clinopyroxene SrMnGe2O6 by r2SCAN+U -> volume 13.1 Å³/atom
Pb3V2O8 [P21/c] by HSE06 -> volume 15.9 Å³/atom; vs observed: Pb3V2O8 (R-3m): volume 16.27 Å³/atom (diffraction)
nickel iridium zinc boride (Ni2IrZnB) [P4/mmm, tetragonal] by r²SCAN -> volume 11.7 Å³/atom
MoRhIr2 intermetallic [Amm2, orthorhombic] by r²SCAN -> volume 14.2 Å³/atom
C18H18N2O6 [P-1, triclinic] by r2SCAN+rVV10 -> volume 9.0 Å³/atom; vs observed: volume 9.24 Å³/atom (120 K, diffraction)
MgTiPt2 [Fm-3m] by r²SCAN -> volume 15.6 Å³/atom
scandium palladium silicide (Sc2Pd3Si5) [Ibam, orthorhombic] by r²SCAN -> volume 16.0 Å³/atom
silver copper indium telluride (Ag3CuIn4Te8) [P-4, tetragonal] by r2SCAN+rVV10 -> volume 32.5 Å³/atom
sodium yttrium indium iodide (Na2YInI6) [R3, rhombohedral] by PET-OMat-S (machine-learned potential) -> volume 42.8 Å³/atom
C2H12Ga2N2 [P2_1/c, monoclinic], external pressure of 4 GPa by PET-OMat-S+D3(BJ) (machine-learned potential) -> volume 7.7 Å³/atom
silver gallium sulfide [P-4m2, tetragonal] by PBEsol -> volume 20.9 Å³/atom; vs observed: AgGaS2 (I-42d): volume 21.15 Å³/atom (diffraction)
TiCuGa2 intermetallic [Cmcm, orthorhombic] by BEEF-vdW -> volume 15.3 Å³/atom
barium copper antimonide (BaCuSb2) [P4/nmm, tetragonal] by r2SCAN+rVV10 -> volume 28.6 Å³/atom
rock salt strontium oxide, +2.4% (110) biaxial strain by r²SCAN -> volume 17.9 Å³/atom; vs observed: unstrained SrO (Fm-3m): volume 17.18 Å³/atom (diffraction)
Ru2FeSi [Fm-3m] by r²SCAN -> volume 12.7 Å³/atom
La2OBr2 [P-3m1, trigonal] by r2SCAN+rVV10 -> volume 25.7 Å³/atom
Co6BGa2 [P-62m] by PBEsol -> volume 10.6 Å³/atom
half-Heusler LiMgBi [F-43m, cubic] by r²SCAN -> volume 25.9 Å³/atom
MnFeCo2 intermetallic [Fm-3m, cubic] by OFR2 -> volume 11.2 Å³/atom
SrGa2Sn3 [Pnma] by r²SCAN -> volume 27.8 Å³/atom
CoInAl4 intermetallic [Pmma, orthorhombic] by r²SCAN -> volume 16.4 Å³/atom
ScIn5S4 [P21/m] by r2SCAN+rVV10 -> volume 25.9 Å³/atom
NiRhSn2 intermetallic [P-3m1, trigonal] by r²SCAN -> volume 18.1 Å³/atom
Cu2HgSiSe4 [Pmn21] by r²SCAN -> volume 22.5 Å³/atom
barium magnesium molybdenum oxide (BaMgMoO5) [P2_1/c, monoclinic] by r²SCAN -> volume 14.8 Å³/atom
lanthanum magnesium oxide (La3MgO) [Pm-3m, cubic] by r2SCAN+rVV10 -> volume 26.5 Å³/atom
B2ClBr5 [Pm], at 2 GPa by HSE06+D3 -> volume 26.6 Å³/atom
strontium ruthenium zirconium oxide (Sr2RuZrO6) [P4/mmm, tetragonal] by SevenNet-l3i5 (machine-learned potential) -> volume 13.7 Å³/atom
hafnium tungsten oxide (HfW2O6) [P2_1/c, monoclinic] by r²SCAN -> volume 11.4 Å³/atom
Ag5Au2Zn intermetallic [Pbam, orthorhombic] by r²SCAN -> volume 16.9 Å³/atom
lithium cobalt chloride (LiCoCl3) [Cmc2_1, orthorhombic], FM ordering by rev-vdW-DF2 -> volume 21.1 Å³/atom
titanium vanadium oxide (TiVO3) [R3c, rhombohedral] by r2SCAN+U -> volume 10.4 Å³/atom